When SrAu<sub>2</sub>GeSn (space group Imm2) is calculated with DFT (r2SCAN) (remark: without LO-TO splitting), the ω<sub>max</sub>(Γ) is 214 cm^-1.
When Mo<sub>2</sub>GaC (space group R3m) is calculated with hybrid DFT (HSE06) (remark: without LO-TO splitting), the ω<sub>max</sub>(Γ) is 674 cm^-1.
We ran HISS on Cr3N (space group P-6m2) (remark: doubtful; without LO-TO splitting) and found that its ω<sub>max</sub>(Γ) is 509 cm^-1.
We ran SevenNet-0 (machine-learned potential) on ordered Mg<sub>0.25</sub>Cd<sub>0.25</sub>Zn<sub>0.5</sub>O (space group Cmmm) (sheared by +1.5% between the [010] and [001] axes) (remark: without LO-TO splitting) and found that its ω<sub>max</sub>(Γ) is 527 cm^-1.
Experiment gives S (orthorhombic S8, Fddd) at ambient pressure a highest zone-centre phonon of 470 cm⁻¹ (powder, Raman). We ran HSE06+D3 on S (elemental sulfur) (space group Cmme) (under an applied pressure of 4 GPa) (remark: without LO-TO splitting) and found that its ω<sub>max</sub>(Γ) is 787 cm^-1.
We ran DFT-PBEsol on L12 CrCo<sub>3</sub> (remark: without LO-TO splitting) and found that its ω<sub>max</sub>(Γ) is 263 cm^-1.
We ran DFT-PBEsol on ordered Mg<sub>0.4</sub>Zn<sub>0.6</sub>S<sub>0.8</sub>Se<sub>0.2</sub> (space group R3m) (remark: without LO-TO splitting) and found that its ω<sub>max</sub>(Γ) is 393 cm^-1.
We ran DFT (r2SCAN) on SrZnOS (strontium zinc oxysulfide) (space group Cmc2<sub>1</sub>) (remark: without LO-TO splitting) and found that its ω<sub>max</sub>(Γ) is 565 cm^-1.
When LiPd<sub>2</sub>Sn (space group Fm-3m) (using the ZrPd<sub>2</sub>Sn cell parameters) is calculated with BEEF-vdW (remark: doubtful: the pseudopotential, basis or grid may have caused an error; without LO-TO splitting), the ω<sub>max</sub>(Γ) is 195 cm^-1.
When CaAuAl (space group Pnma) is calculated with DFT (r2SCAN) (remark: without LO-TO splitting), the ω<sub>max</sub>(Γ) is 276 cm^-1.
We ran hybrid DFT (HSE06) on Ba<sub>2</sub>BiInS<sub>5</sub> (space group Cmc2<sub>1</sub>) (remark: without LO-TO splitting) and found that its ω<sub>max</sub>(Γ) is 346 cm^-1.
When AuNi2Sn3 (space group P63/mmc) is calculated with SevenNet-0 (machine-learned potential) (remark: without LO-TO splitting), the ω<sub>max</sub>(Γ) is 200 cm^-1.
We ran DFT (r2SCAN) on ordered In<sub>0.2</sub>Ga<sub>0.4</sub>Al<sub>0.4</sub>N (space group R3m) (remark: without LO-TO splitting) and found that its ω<sub>max</sub>(Γ) is 800 cm^-1.
When C<sub>5</sub>H<sub>5</sub>ClCuN<sub>2</sub>O<sub>3</sub> (space group C2/c) is calculated with r²SCAN+rVV10 (remark: without LO-TO splitting), the ω<sub>max</sub>(Γ) is 3537 cm^-1.
We ran DFT-PBEsol on Cr<sub>2</sub>Os (space group Fd-3m) (remark: without LO-TO splitting) and found that its ω<sub>max</sub>(Γ) is 453 cm^-1.
When Ca2Au2SeTeF2 (space group P4mm) is calculated with DFT-PBEsol (remark: without LO-TO splitting), the ω<sub>max</sub>(Γ) is 290 cm^-1.